Calculated properties

hybrid DFT (HSE06) run on K3Ac2BiS6 [C2/m] finished: computed smallest direct gap = 3.96 eV, computed electronic band gap Eg with SOC included = 3.17 eV, computed SOC-corrected minimum direct gap = 3.21 eV
r²SCAN+rVV10 run on C16H18CuO10 [P-1] finished: computed smallest direct gap = 2.33 eV
hybrid DFT (HSE06) run on EuCrO4 [I4_1/amd] finished: computed smallest direct gap = 0.92 eV
DFT (r2SCAN) run on ZnSnSbP [I2_12_12_1] finished: computed smallest direct gap = 0.14 eV
DFT (r2SCAN) run on CsBa(CO3)F [P-6m2] finished: computed smallest direct gap = 4.76 eV
r²SCAN+U run on Tl2SrNpF8 [Pmmm] finished: computed smallest direct gap = 2.18 eV, computed electronic band gap Eg with SOC included = 2.18 eV
r²SCAN0 run on Cs3Sb2Br9 [P-3m1], structure from r2SCAN with the rVV10 vdW correction finished: computed smallest direct gap = 3.15 eV; vs experimental value: optical gap = 2.3 eV (powder)
hybrid DFT (HSE06) run on C10H9BrN4OS [P-1] finished: computed smallest direct gap = 3.27 eV, computed electronic band gap Eg with SOC included = 3.19 eV
hybrid DFT (HSE06) run on CoC4H2O4·3H2O [Cc] finished: computed smallest direct gap = 4.02 eV
hybrid DFT (HSE06) run on NdAgP4O12 [P21/c] (remark: 4f levels left out) finished: computed smallest direct gap = 5.73 eV
HSE06+D3 run on NiAs2S4 [P2_1/c] finished: computed smallest direct gap = 1.98 eV, ρ = 3.83 g/cm3, decomposition energy ΔEd (compound minus competing phases) = 160 meV atom⁻¹
hybrid DFT (HSE06) run on Ce(H2PO2)3·H2O [P-1] finished: computed smallest direct gap = 4.58 eV
hybrid DFT (HSE06) run on CoF2 [Pbcn] finished: computed smallest direct gap = 5.10 eV
r²SCAN+U run on perovskite CrPuO3 finished: computed smallest direct gap = 0.36 eV, computed electronic band gap Eg with SOC included = 0.28 eV
hybrid DFT (HSE06) run on Th2PuN5 [C2/c] finished: computed smallest direct gap = 1.39 eV
hybrid DFT (HSE06) run on CaIn2CrF6 [Pmmn] finished: computed smallest direct gap = 3.18 eV
r²SCAN+U run on Ca2Fe(BO3)2 [P-1] finished: computed smallest direct gap = 3.32 eV
hybrid DFT (HSE06) run on CuI2Cl [P2_1/m] finished: computed smallest direct gap = 1.83 eV, computed electronic band gap Eg with SOC included = 1.43 eV, computed SOC-corrected minimum direct gap = 1.71 eV
DFT (r2SCAN) run on PbTeF6 [P2_1/c] finished: computed smallest direct gap = 5.25 eV, computed electronic band gap Eg with SOC included = 4.73 eV
hybrid DFT (HSE06) run on CaGa2As2 [P2/m] finished: computed smallest direct gap = 1.04 eV
DFT (r2SCAN) run on AmMoO6 [P2_1/c] finished: computed smallest direct gap = 1.45 eV, computed electronic band gap Eg with SOC included = 1.31 eV
hybrid DFT (HSE06) run on Ba2AlSi2O7Cl [P4bm] finished: computed smallest direct gap = 6.63 eV, ρ = 4.39 g/cm3, decomposition energy ΔEd (compound minus competing phases) = 70 meV atom⁻¹
hybrid DFT (HSE06) run on FePuF5 [C2/c] finished: computed smallest direct gap = 3.42 eV
hybrid DFT (HSE06) run on C16H15ClN2O2S [P-1] finished: computed smallest direct gap = 4.14 eV, computed electronic band gap Eg with SOC included = 4.11 eV
hybrid DFT (HSE06) run on RbNbBr3Cl3 [R3m] finished: computed smallest direct gap = 2.44 eV, computed electronic band gap Eg with SOC included = 2.29 eV, computed SOC-corrected minimum direct gap = 2.29 eV
GW (G0W0@r²SCAN) run on La3CrN5 [I4/mcm] finished: computed smallest direct gap = 1.19 eV, Z(VBM) = 0.73, QP renormalization factor Z_CBM = 0.77, computed electronic band gap Eg with SOC included = 1.12 eV, computed SOC-corrected minimum direct gap = 1.14 eV
hybrid DFT (HSE06) run on CoAlAm3S7 [P6_3] finished: computed smallest direct gap = 0.59 eV
hybrid DFT (HSE06) run on YSc(BO3)2 [R-3] finished: computed smallest direct gap = 6.61 eV
hybrid DFT (HSE06) run on NaWS3 [P-1] finished: computed smallest direct gap = 2.39 eV
hybrid DFT (HSE06) run on Rb2TcI5Br [I4mm] finished: computed smallest direct gap = 1.79 eV
hybrid DFT (HSE06) run on BeCdGe2P4 [I-4] finished: computed smallest direct gap = 2.01 eV, ρ = 4.08 g/cm3, decomposition energy ΔEd (compound minus competing phases) = 46 meV atom⁻¹
r²SCAN+U run on MnInO3 [P6_3/mmc] finished: computed smallest direct gap = 0.99 eV